[r²SCAN] Zn₃Sc₃O (space group Fd3̄m): average Bader volume of Sc = 11.7 Å3, average Bader volume of Zn = 19.2 Å3, average Bader volume of O = 12.3 Å3
[r²SCAN] TiSi deposited on CdSe(0001): interfacial energy σ = 0.35 J/m²
[r²SCAN with HSE06 band edges] low-temperature monoclinic BiPO₄, H interstitial: (+1/-1) transition level above the valence band = 4.31 eV, (+1/-1) transition level below the conduction band = 1.02 eV
[r²SCAN+rVV10] MnRbAs (space group P4/nmm): rms atomic displacement of rubidium per Cartesian direction at 298 K = 0.127 Å, rms atomic displacement of manganese per Cartesian direction at 298 K = 0.102 Å, rms atomic displacement of arsenic per Cartesian direction at 298 K = 0.100 Å
[r²SCAN] RhLaGe (space group P6₃/mmc), (112̄0)-oriented surface, thickness t = 4.2 Å: surface energy = 1.19 J/m²
[vdW-DF3-opt2] cubic BaSi₂, +1.5% [001] uniaxial strain: cell volume per atom = 25.5 A^3/atom [expt.: unstrained BaSi2 (P-3m1): volume = 25.20 Å³/atom (diffraction)]
[r²SCAN+rVV10 with HSE06 band edges] tetragonal LaCuOSe(102)/tetragonal InGaAs₂(100) [zincblende (110)] interface: band offset VBM(LaCuOSe) − VBM(InGaAs₂) = -0.40 eV, band offset CBM(LaCuOSe) − CBM(InGaAs₂) = 1.66 eV
[r²SCAN] NbTa₃O₆F₆ (space group Pm): ΔH_f = -3.21 eV/atom